Simulation summary

[r2SCAN] NaSr2Pd2 in Immm, orthorhombic: calculated E_gap = 0.00 eV
[TPSS] L21 HfCu2Al: calculated E_gap = 0.00 eV
[r2SCAN] NaCl-type SrTe: calculated E_gap = 2.15 eV; vs observed: smallest direct gap = 3.6 eV (optical spectroscopy)
[r2SCAN] Ti3Re3GeSi2 in P-62m, hexagonal: calculated E_gap = 0.00 eV
[LDA] L10 TiAl, pressurized to 5 GPa: calculated E_gap = 0.00 eV; vs observed: TiAl (phase not stated) at ambient pressure: band gap = 0 eV (metallic, no gap)
[PBE] ZrScN2 in P4/mmm, tetragonal, superlattice, 1/1 stacking: calculated E_gap = 0.00 eV
[vdW-DF-cx] Bi2Se in P-3m1: calculated E_gap = 0.00 eV
[r2SCAN] TlYTe2 in R-3m, rhombohedral: calculated E_gap = 0.94 eV